First-principles data

Within r2SCAN, AgPt2O6 (space group P-31m, trigonal) is found to have a volume per atom of 11.8 A^3/atom. Y3Ti3Rh9Si2 (space group P-62m, hexagonal) was studied in r2SCAN, where its volume per atom equals 16.2 A^3/atom. Within r2SCAN, Sc2CrMoN5 (space group P-1, triclinic) is found to have a volume per atom of 11.3 A^3/atom. Ta2Co2Ag (space group P4/mbm) was studied in PET-OMat-S (machine-learned potential), where its volume per atom equals 14.9 A^3/atom. Ga2TeS (space group P4/mmm, tetragonal) was studied in LDA, where its volume per atom equals 20.9 A^3/atom. Within HSE12s+SOC, Mg4PdGa (space group I422) is found to have a volume per atom of 19.4 A^3/atom. Within r²SCAN+rVV10, AgZn2InSe4 (space group P-3m1, trigonal) is found to have a volume per atom of 22.5 A^3/atom. Pb2YSbO6 (space group Fm-3m, cubic) was studied in r2SCAN, where its volume per atom equals 14.5 A^3/atom. As measured, Pb2YSbO6 (C2/c) has a volume of 14.33 Å³/atom (300 K, diffraction). Nb2WS6 (space group C2/m, monoclinic) was studied in r²SCAN+rVV10, where its volume per atom equals 19.4 A^3/atom. Within r2SCAN, MgTiNb2 (space group P4/nmm, tetragonal) is found to have a volume per atom of 19.0 A^3/atom. Within r²SCAN+rVV10, Li2BiNpTe4 (space group P2/m, monoclinic) is found to have a volume per atom of 29.6 A^3/atom. tin sesquiselenide (space group Pnma, orthorhombic) was studied in r²SCAN+rVV10, where its volume per atom equals 27.0 A^3/atom.